Calculated properties

Ca<sub>3</sub>WO<sub>6</sub> (001)/BaTe (100) stack by r²SCAN+rVV10 with HSE06 band edges → valence-band offset (Ca<sub>3</sub>WO<sub>6</sub> minus BaTe) -2.16 eV, conduction-band offset (Ca<sub>3</sub>WO<sub>6</sub> minus BaTe) 0.41 eV
La<sub>6</sub>Pt<sub>2</sub>AsSe<sub>3</sub> in C2/m by r²SCAN+rVV10 → volume-normalized absorption cross section of a small nanosphere in water (400–700 nm) 9.5 μm²/μm³, volume-normalized absorption cross section of a small nanosphere in water (700–1350 nm) 15 μm²/μm³
NaAlGe in P4/nmm by DFT (LDA) → atomic volume 20.2 Å3/atom [experiment: volume 21.46 Å³/atom (diffraction)]
Ti2Nb2Co in I4/mmm by DFT-r2SCAN → ρλ figure of merit along the worst transport axis 31.9 ×10⁻¹⁶ Ω m²
crystalline TiWN2 on amorphous HfO2 with 2 O/nm² between them by DFT-r2SCAN (remark: a learned potential made the glass; this method failed its lab check) → effective work function of the metal on the dielectric 4.425 eV
AgNi(SO<sub>4</sub>)F in P-1 by r²SCAN+U → atomic volume 11.8 Å3/atom
BaRh<sub>2</sub>Zn<sub>2</sub>(100) slab in I4/mmm, film 6.7 angstroms in thickness by r²SCAN+SOC → D(E) averaged from about 0.2 eV below to about 0.2 eV above E<sub>F</sub> 0.642 states/eV per atom
K<sub>2</sub>NiCl<sub>4</sub> in I4/mmm by DFT-PBEsol (remark: doubtful) → enthalpy of formation -1.40 eV atom⁻¹
V<sub>3</sub>Rh<sub>3</sub>Pt<sub>2</sub> in Pmmm by DFT-r2SCAN (remark: metallic, and in good metals electrons carry most of the heat) → Pugh's ductility index (B/G) 1.63, longitudinal sound velocity 5.62 km/s, transverse wave speed c<sub>T</sub> 3.27 km/s, Debye velocity 3.62 km/s, Debye temperature T<sub>D</sub> 449 K, κ<sub>ph</sub>,min 1.2 W m⁻¹ K⁻¹
CsReF<sub>8</sub> in P4/nmm, holes by r²SCAN + SOC (remark: The holes are so heavy that they may hop rather than move in bands, which the calculation assumes) → S at carrier concentration 1e+18 cm⁻³ and T = 300 K 840 μV K⁻¹, S at carrier concentration 1e+19 cm⁻³ and T = 300 K 642 μV K⁻¹, S at carrier concentration 1e+20 cm⁻³ and T = 300 K 443 μV K⁻¹, S at carrier concentration 1e+21 cm⁻³ and T = 300 K 239 μV K⁻¹
RbLaS2(10-14)/ZrCoBi(110) stack by r²SCAN+rVV10 with HSE06 band edges → valence-band offset (RbLaS<sub>2</sub> minus ZrCoBi) -2.09 eV, conduction-band offset (RbLaS<sub>2</sub> minus ZrCoBi) 0.0396 eV
Sr<sub>5</sub>(BO<sub>3</sub>)<sub>3</sub>Br in C222<sub>1</sub> by DFT-r2SCAN (remark: signs depend on the cell's orientation) → piezoelectric stress coefficient e<sub>14</sub> 0.03 C m⁻², piezoelectric stress coefficient e<sub>25</sub> 0.81 C m⁻², piezoelectric stress coefficient e<sub>36</sub> -0.11 C m⁻²
MgO, Sc–B defect pair (Sc<sub>Mg</sub>–B<sub>Mg</sub>) by DFT-r2SCAN (remark: B_Mg–Sc_Mg(-2) has rearranged away from the named sites; some electrons of B_Mg(-2) may be the host's own) → pair binding energy for B<sub>Mg</sub>′′ + Sc<sub>Mg</sub><sup>×</sup> ⇌ (B<sub>Mg</sub>-Sc<sub>Mg</sub>)′′ (> 0 is attractive) 1.70 eV
Be2CdZnSe4 in P3m1 by MACE-MPA-0 (machine-learned potential) → lowest zone-center optical phonon frequency (negative if imaginary) 33.30 cm^-1
RbAgTc<sub>2</sub>O<sub>8</sub> in C2/m by r²SCAN shifted to the HSE06 gap → refractive index (589 nm, nearly ⊥ ab plane) 2.02, refractive index at 589 nm in a direction 6° from the a axis 2.17, refractive index for 589 nm light polarised parallel to the b-axis 2.20
crystalline Rh3Hf on amorphous Al2O3 with 7 O/nm² between them by r²SCAN with HSE06 band edges (remark: a learned potential made the glass; doubtful) → p-type Schottky barrier 3.229 eV